Simulation summary

According to r2SCAN, RhPdCuAl in F-43m, cubic has a mean atomic volume of 13.2 Å^3/atom.
At the r2SCAN level, MgPd6Ga in P4/mmm, tetragonal shows a mean atomic volume of 14.9 Å^3/atom.
At the PBEsol level, ordered Mg0.25Hg0.75Te in Amm2, orthorhombic shows a mean atomic volume of 34.2 Å^3/atom.
According to PET-OMat-S (machine-learned potential), K2PdSe2 in Cmc21, orthorhombic has a mean atomic volume of 28.8 Å^3/atom.
According to r2SCAN, Sc2Ni2Ge in Immm has a mean atomic volume of 15.6 Å^3/atom.
According to PBEsol, Ga3BP4 in R3m, rhombohedral (-2% axial strain in the [0001] direction) has a mean atomic volume of 17.7 Å^3/atom.
At the PBE level, potassium monoferrite (KFeO2) in Pbca, orthorhombic shows a mean atomic volume of 16.0 Å^3/atom. In the lab, it shows a volume of 15.55 Å³/atom (diffraction).
According to r2SCAN, Ce2Mo2C3 in C2/m, monoclinic has a mean atomic volume of 15.2 Å^3/atom.
According to r2SCAN, Sr2PtGe3 in Fmmm, orthorhombic has a mean atomic volume of 24.5 Å^3/atom.
At the HSE06 level, Cu4SO3 in I-42m, tetragonal shows a mean atomic volume of 12.5 Å^3/atom.
According to r2SCAN-L, Cs4HClBr2 in P2/m, monoclinic has a mean atomic volume of 42.7 Å^3/atom.
According to PET-OMat-S (machine-learned potential), stannite Cu2ZnGeSe4 in I-42m has a mean atomic volume of 22.5 Å^3/atom. Experiment gives it a volume of 21.73 Å³/atom (diffraction).
At the r2SCAN+rVV10 level, C12H36AgBiI12N4 in P-1, triclinic shows a mean atomic volume of 14.7 Å^3/atom. In experiments on C12H36AgBiI12N4 (P-1), the volume is 14.88 Å³/atom (100 K, diffraction).
According to HSE06, PtS in R3m has a mean atomic volume of 16.7 Å^3/atom. As measured, PtS (P42/mmc) has a volume of 18.36 Å³/atom (diffraction).
According to r2SCAN+rVV10, Pr2SeS2 in Pnma, orthorhombic has a mean atomic volume of 25.1 Å^3/atom.
At the r2SCAN+rVV10 level, Sr3(SH)4S in P-3m1, trigonal shows a mean atomic volume of 22.7 Å^3/atom.